{"compound": "Cl3 Cs1 Ni1", "space_group": "P6_3/mmc", "method": "HSE06", "computed least direct gap [eV]": 4.47, "experiment": "optical gap 3.51 eV (powder, diffuse reflectance)"}
{"compound": "Co1 Nb1 O8 Sr4", "space_group": "Cmmm", "method": "HSE06", "computed least direct gap [eV]": 3.69}
{"compound": "Be3 Mg1 Se4", "space_group": "P-43m", "method": "HSE06", "computed least direct gap [eV]": 3.63, "computed band gap with spin-orbit coupling [eV]": 3.48}
{"compound": "F4 K1 Nd1", "space_group": "P-6", "method": "HSE06", "remark": "4f levels left out", "computed least direct gap [eV]": 9.33, "computed band gap with spin-orbit coupling [eV]": 9.30}
{"compound": "C8H8BrN3O2S", "space_group": "P-1", "method": "HSE06", "computed least direct gap [eV]": 3.87, "computed band gap with spin-orbit coupling [eV]": 3.85}
{"compound": "Cl6 K1 Li1 Te1", "space_group": "P312", "method": "HSE06", "computed least direct gap [eV]": 3.80, "computed band gap with spin-orbit coupling [eV]": 3.42, "computed least direct gap with spin-orbit coupling [eV]": 3.42}
{"compound": "Sn1 Sr2", "space_group": "Fm-3m", "method": "HSE06", "computed least direct gap [eV]": 0.91, "computed band gap with spin-orbit coupling [eV]": 0.83, "computed least direct gap with spin-orbit coupling [eV]": 0.83}
{"compound": "Rb4Sr2ZrNbO7N", "space_group": "Pc", "method": "r²SCAN+rVV10", "computed least direct gap [eV]": 3.71}